BaCa2(CO3)2F2 (space group Cmcm), electrons by r2SCAN+SOC → S at carrier concentration 1e+18 cm⁻³ and T = 600 K -684 μV/K, S at carrier concentration 1e+19 cm⁻³ and T = 600 K -485 μV/K, S at carrier concentration 1e+20 cm⁻³ and T = 600 K -290 μV/K, S at carrier concentration 1e+21 cm⁻³ and T = 600 K -107 μV/K
GaSiSe (space group R-3m) by r2SCAN+rVV10 → Vzz(Se) -13.0 ×10²¹ V/m², selenium electric field gradient (EFG) asymmetry parameter 0.00
Ac6UO12 (space group R-3) by r2SCAN shifted to the HSE06 gap → ordinary-ray index of refraction at a wavelength of 589 nm 2.00, real part of the refractive index for E ∥ c at 589 nm 1.96
Cs2Bi8Se13 (space group P2_1/m) by HSE06 hybrid DFT → calculated smallest direct band-gap energy Eg,dir 1.04 eV
Ag2CoSnS4 (space group I-4), +0.5% biaxial strain in the (001) plane by DFT (PBEsol) → largest on-site spin moment 1.911 μB, strain energy 0.189 meV/atom, mean biaxial stress (tension positive) 0.283 GPa
BaSn4Sb2 (space group R-3m) by r2SCAN+rVV10 → Ba 5p electron count per atom (filled states) 6.0, normalized first moment of the occupied Ba 5p projected density of states about EF -14.27 eV, Sn 5s electron count per atom (filled states) 1.7, normalized first moment of the occupied Sn 5s projected density of states about EF -6.72 eV, Sn 5p electron count per atom (filled states) 2.3, normalized first moment of the occupied Sn 5p projected density of states about EF -3.49 eV
SrNiO3 (space group P6_3mc) by r2SCAN and r2SCAN+U → no 2.122, n (E ∥ c) 2.829
ZnV2O6 (space group P-1) by r2SCAN meta-GGA → G 50.5 GPa, Young's modulus 129 GPa, Poisson's ratio 0.28, ρ 4.36 g/cc, bulk modulus (K) 90.2 GPa, universal anisotropy index A^U 0.58; vs observed: ZnV2O6 (C2): density = 4.38 g/cm³ (single crystal, X-ray density); ZnV2O6 (monoclinic ambient phase, C2/m): bulk modulus = 129 GPa (300 K, high-pressure synchrotron powder XRD)
tetragonal double perovskite Sr2GaSbO6 by r2SCAN meta-GGA → average self-force constant of Sr 115 N/m, average self-force constant of Ga 243 N/m, average self-force constant of Sb 617 N/m, average self-force constant of O 192 N/m
Ba2MgIn3 (space group Cm) by r2SCAN meta-GGA → ratio of absorption cross-section to particle volume for a small sphere suspended in water at wavelengths of 400 to 700 nm 15 μm²/μm³, ratio of absorption cross-section to particle volume for a small sphere suspended in water at wavelengths of 700 to 1350 nm 4.3 μm²/μm³
LiPaPd2As2 (space group P-3m1) by r2SCAN meta-GGA → Vzz(Li) 0.08 ×10²¹ V/m², lithium electric field gradient (EFG) asymmetry parameter 0.00, magnitude of e²qQ/h at the Li site 0.077 MHz, highest-frequency Li NQR line 0.039 MHz, Vzz(As) 4.62 ×10²¹ V/m², arsenic electric field gradient (EFG) asymmetry parameter 0.00
Rh4Bi4Se3S (space group R3), +0.8% uniaxial strain along [11-20] by HISS+SOC → volume per atom 20.4 A^3/atom